Computed values

formula & symmetry & functional & remark & result & measured \\
\hline
half-Heusler titanium nickel tin & - & r2SCAN & - & linear pressure coefficient of Eg 4.1 meV/GPa; calculated band-gap deformation potential dE_g/d ln V -0.56 eV; calculated logarithmic volume derivative of the minimum direct bandgap -1.88 eV; modulus of hydrostatic compression 137 GPa & bulk modulus = 124.9 GPa \\
Sr2SI2 & R-3m & DD-RSH-CAM & - & calculated band gap 5.01 eV & - \\
CdSc₂O (cadmium scandium oxide) & R3̄m, no. 166 & SevenNet-l3i5 (machine-learned potential) & doubtful: it relaxed to a cell whose proportions differ from the given one's by over 8% & mean atomic volume 16.7 A^3/atom & - \\
CaRhIrSn₂ intermetallic & P4/nmm, no. 129 & r2SCAN & - & average Bader charge of Ca 1.47 e; average Bader charge of Rh -0.81 e; average Bader charge of Ir -1.56 e; average Bader charge of Sn 0.45 e & - \\